With HSE06+D3, we obtain for monoclinic TlBiP2S6 (P21, #4) a calculated bandgap of 2.7 eV. As measured, TlBiP2S6 (P21) has an optical gap of 1.81 eV (at 298 K, by diffuse reflectance).
With PBEsol+DMFT on the frontier bands at 600 K, paramagnetic, we obtain for trigonal manganese hexafluorosilicate (P312, #149) (kelvin: 600) a paramagnetic gap from DMFT on the frontier bands of 9.3 eV, a single-axis long-lived local moment of the paramagnetic phase with the frontier bands treated in DMFT of 5 Bohr magnetons and a single-axis instantaneous local moment (frontier-band DMFT) of 5 Bohr magnetons.
With r2SCAN, we obtain for NbAuAl (P-6m2) a density of 10.40 g/cc, an E_coh per atom of 4.77 eV/atom and a density of states at the Fermi energy of 0.64 per eV per atom.
Calculations on Sn4SeTe7 (P3m1) with rev-vdW-DF2 yield a ΔHf of -0.1 eV/atom.
With r2SCAN+U+rVV10, we obtain for monoclinic tungsten(V) fluoride (C2/c, #15) (remark: the magnetic order is undecided) a net spin moment of 0.2 μB per atom.
With r2SCAN+rVV10, we obtain for trigonal CaHfCl6 (P312, #149) a ΔHf of -2.4 eV/atom.
With r2SCAN, we obtain for tetragonal SmMo2Si2C (P4/mmm, #123) a volume per atom of 16 A^3/atom.
Calculations on monoclinic GeICl (P21/m, #11) (gap: HSE06, wavelength: 589, thickness: 500) with r2SCAN with independent particles and HSE06's gap, where absorption reaches 1 per μm (remark: by direct transitions alone, 0.05 eV above the indirect gap) yield an optical absorption edge taken at α = 1 μm⁻¹ of 1.37 eV.
With r2SCAN+rVV10, we obtain for K2InSb2 (Pnma) a bulk modulus B of 15 GPa, a G-modulus of 8 GPa and a modulus of elasticity in tension of 20 GPa.
With r2SCAN, we obtain for rocksalt barium monoselenide a volume per atom of 37 A^3/atom. As measured, it has a volume of 35.94 Å³/atom (diffraction).
With derived from perturbation theory for the dielectric response (r2SCAN), we obtain for rhombohedral MoTeO6 (R-3, #148) a greatest of the three principal refractive indices of 2.59 and a largest principal component of the Born dynamical charge on molybdenum of 8.96 e.
With r2SCAN, we obtain for half-Heusler MnPtSn (F-43m, #216) (at 12 GPa) a net spin moment of 1.2 μB per atom. As measured, MnPtSn (F-43m) at ambient pressure has a saturation moment per atom of 1.17 μB (ground state).